NaB(OH)₄ (sodium tetrahydroxyborate) [P2₁/c]
functional: r2SCAN+rVV10
vibrational entropy (50 K): 8 J/(mol K)
vibrational entropy (100 K): 29 J/(mol K)
vibrational entropy (200 K): 75 J/(mol K)
vibrational entropy (298 K): 117 J/(mol K)
vibrational entropy (600 K): 222 J/(mol K)
vibrational entropy (1000 K): 319 J/(mol K)
experiment: NaB(OH)4 (P-1): standard entropy 37 cal/(mol K) (298 K)

CrCo₅ [Cmmm]
functional: PBEsol+DMFT
electronic heat capacity coefficient γ: 36.864 mJ/(mol K²)

CuAu-type NbIr
functional: PBEsol+DMFT
electronic heat capacity coefficient γ: 3.956 mJ/(mol K²)

V₄C₃S [P6₃/mmc]
functional: r2SCAN
energy above hull: 114 meV/atom
cohesive energy: 6.23 eV/atom
states at Fermi level: 0.37 per eV per atom
unenhanced Sommerfeld coefficient: 7.04 mJ/(mol K²)
density: 5.62 g/cm³

ordered ZnGa₀.₂₅Al₁.₇₅ [P-3m1]
functional: r2SCAN
energy above hull: 41 meV/atom
cohesive energy: 2.78 eV/atom
states at Fermi level: 0.34 per eV per atom
unenhanced Sommerfeld coefficient: 2.43 mJ/(mol K²)
density: 4.62 g/cm³

NiSbP [P2₁3]
functional: r2SCAN
energy above hull: 92 meV/atom
cohesive energy: 3.76 eV/atom
states at Fermi level: 0.25 per eV per atom
unenhanced Sommerfeld coefficient: 1.74 mJ/(mol K²)
density: 6.98 g/cm³
formation energy with spin-orbit coupling: -0.231 eV/atom

glassy Cu₀.₇₅La₀.₂₅
functional: r2SCAN
remark: a learned potential made the glass
states at Fermi level: 0.54 per eV per atom
bare Sommerfeld coefficient: 1.6 ×10⁻⁴ k_B/K per atom

Ti2V4O9 [P-3c1]
functional: r2SCAN+U
vibrational entropy (50 K): 4 J/(mol K)
vibrational entropy (100 K): 34 J/(mol K)
vibrational entropy (200 K): 135 J/(mol K)
vibrational entropy (298 K): 234 J/(mol K)
vibrational entropy (600 K): 456 J/(mol K)
vibrational entropy (1000 K): 639 J/(mol K)

alpha-magnesium sulfate (MgSO4), at a pressure of 2.5 GPa
functional: r2SCAN
lowest optical phonon at the zone centre (negative if imaginary): 162.2 cm⁻¹
mean linear thermal expansion coefficient at 300 K: 10.05 10⁻⁶/K
mean Grüneisen parameter at 300 K: 1.065
heat capacity at constant pressure at 300 K: 94.02 J/(mol K)
entropy at 298.15 K: 82.26 J/(mol K)
experiment: MgSO4 (Cmcm) at ambient pressure: linear thermal expansion coefficient 12.5 10⁻⁶/K (300 K, neutron powder diffraction); MgSO4 (orthorhombic) at ambient pressure: standard entropy 91.6 J/(mol K) (298 K); MgSO4 (phase not stated) at ambient pressure: heat capacity 96.5 J/(mol K) (298 K)

Fe₂CoNi [F222]
functional: PBEsol+DMFT
electronic heat capacity coefficient γ: 68.52 mJ/(mol K²)

ordered Mg₀.₂₅Cd₀.₇₅ [Pm-3m]
functional: PBEsol
lowest optical phonon at the zone centre (negative if imaginary): 72.72 cm⁻¹
mean linear thermal expansion coefficient at 300 K: 26.44 10⁻⁶/K
mean Grüneisen parameter at 300 K: 2.283
heat capacity at constant pressure at 300 K: 25.93 J/(mol K)
entropy at 298.15 K: 45.70 J/(mol K)
experiment: MgCd3 (P63/mmc): heat capacity 28.24 cal/(mol K) (298 K)

Be2PoTe [I-42d]
functional: r2SCAN+rVV10, harmonic
ratio of the lowest phonon gap's upper edge to its lower (1 if there is no gap) by r2SCAN: 2.69
zero-point energy by r2SCAN: 49.7 meV per atom
vibrational entropy at 298 K by r2SCAN: 114.0 J/(mol K)

Sr₂Ga₂Ge [C2/m]
functional: r2SCAN
energy above hull: 83 meV/atom
cohesive energy: 3.22 eV/atom
states at Fermi level: 0.25 per eV per atom
unenhanced Sommerfeld coefficient: 2.95 mJ/(mol K²)
density: 4.75 g/cm³

Lu₂IrCo [P4/mmm], cell parameters taken from Sc₂IrCo
functional: PBEsol+DMFT
electronic heat capacity coefficient γ: 6.892 mJ/(mol K²)

ZnBeSi₂N₄ [Pc]
functional: r2SCAN, harmonic
ratio of the lowest phonon gap's upper edge to its lower (1 if there is no gap) by r2SCAN: 1.18
zero-point energy by r2SCAN: 103.9 meV per atom
vibrational entropy at 298 K by r2SCAN: 82.4 J/(mol K)

Pt₉AgSn₂ [P4/mmm]
functional: r2SCAN
energy above hull: 31 meV/atom
cohesive energy: 5.29 eV/atom
states at Fermi level: 0.80 per eV per atom
unenhanced Sommerfeld coefficient: 22.6 mJ/(mol K²)
density: 18.08 g/cm³
formation energy with spin-orbit coupling: -0.214 eV/atom